{"formula": "AuCrTe4", "sg": "No. 10", "xc": "DFT-r2SCAN", "density [g/cm³]": 7.32, "energy above competing phases [meV/atom]": -23, "cohesive energy [eV/atom]": 2.92, "states at Fermi level [per eV per atom]": 0.09}
{"formula": "ordered KBr0.75Cl0.25", "sg": "No. 221", "xc": "DFT-HSE06", "computed band gap [eV]": 5.72}
{"formula": "KSiBO4", "sg": "No. 159", "xc": "DFT-HSE06", "net magnetic moment [μB/atom]": 0.00}
{"formula": "NiSe6Cl2", "sg": "No. 2", "xc": "r²SCAN+rVV10", "density [g/cm³]": 4.44, "energy above competing phases [meV/atom]": 108, "cohesive energy [eV/atom]": 2.91}
{"formula": "Ta2B", "sg": "No. 87", "xc": "DFT-r2SCAN", "net magnetic moment [μB/atom]": 0.00}
{"formula": "BiNiReO6", "sg": "No. 9", "xc": "r²SCAN+U", "computed least direct gap [eV]": 2.58}
{"formula": "ordered PbS0.5Se0.5(11-20) surface", "sg": "No. 166", "case": "film thickness 8.5 Å", "xc": "DFT-PBEsol", "surface ionization energy [eV]": 4.66}
{"formula": "SrFeH8", "sg": "No. 107", "xc": "DFT-r2SCAN", "formation energy [eV/atom]": -0.21}
{"formula": "Hf2TaC3", "sg": "No. 164", "xc": "DFT-PBEsol", "lowest optical phonon at the zone centre (negative if imaginary) [cm⁻¹]": 106.1, "resistivity from phonons at 300 K (in the basal plane) [μΩ cm]": 18.29, "resistivity from phonons at 300 K (along c) [μΩ cm]": 16.69, "electron-phonon coupling constant λ": 0.447, "electrons' mean free path at 300 K [nm]": 7.797}
{"formula": "KLaHfTiO6", "sg": "No. 25", "case": "SL with (m, n) = (2, 2)", "xc": "DFT-PBE", "remark": "doubtful", "hole mass (harmonic mean over directions) [m_e]": 1.847}
{"formula": "Sn2SiO4", "sg": "No. 46", "xc": "r²SCAN+rVV10", "net magnetic moment [μB/atom]": 0.00}
{"formula": "ordered ZnTe0.75Se0.25", "sg": "No. 215", "xc": "vdW-DF-cx", "longitudinal speed of sound in a polycrystal [km/s]": 4.025, "transverse speed of sound in a polycrystal [km/s]": 2.092, "elastic Debye temperature [K]": 230.4}
{"formula": "Sr2ZrTiO6", "sg": "No. 99", "xc": "mBJ", "computed band gap [eV]": 3.62}
{"formula": "CaO2", "sg": "No. 15", "case": "start: r²SCAN", "xc": "GW (G₀W₀@r²SCAN)", "computed band gap [eV]": 6.37}
{"formula": "Cr2PSe3Cl3", "sg": "Cc", "xc": "DFT-PBE", "density [g/cm³]": 3.60, "energy above competing phases [meV/atom]": 22, "cohesive energy [eV/atom]": 3.34}
{"formula": "NaCl-type ThGe", "xc": "DFT-r2SCAN", "density [g/cm³]": 8.95, "energy above competing phases [meV/atom]": -153, "cohesive energy [eV/atom]": 5.82, "states at Fermi level [per eV per atom]": 0.24, "measured": "density 9.17 g/cm³ (theoretical)"}
{"formula": "SrCu2GeS4", "sg": "No. 23", "xc": "DFT-r2SCAN", "density [g/cm³]": 4.10, "energy above competing phases [meV/atom]": 50, "cohesive energy [eV/atom]": 4.05, "measured": "SrCu2GeS4 (trigonal): density 4 g/cm³ (directly measured, not X-ray)"}
{"formula": "MoS2", "case": "nanosheet, bilayer, 0° twist, S at the hollow site", "xc": "PBE+D3(BJ)", "binding energy of the two layers [J/m²]": 0.503}
{"formula": "Ru2ClF5", "sg": "No. 5", "xc": "r²SCAN+rVV10", "computed least direct gap [eV]": 0.15}
{"formula": "HfZrSi2O8", "sg": "No. 119", "xc": "DFT-PBE", "formation energy [eV/atom]": -3.16}
{"formula": "LuCo2InO6", "sg": "Pmn21", "case": "no spin", "xc": "DFT-r2SCAN", "volume [Å³/atom]": 9.8}
{"formula": "orthorhombic AgAlO2", "xc": "DFT-HSE06", "computed band gap [eV]": 2.39, "measured": "band gap 2.95 eV (powder)"}
{"formula": "CsRb2H2(BH4)", "sg": "No. 156", "xc": "r²SCAN+rVV10", "net magnetic moment [μB/atom]": 0.00}
{"formula": "D022 TaNi3", "xc": "DFT (LDA)", "density of states within about 0.2 eV of the Fermi level [states/eV per atom]": 0.356, "mean Fermi velocity [10⁵ m/s]": 4.565}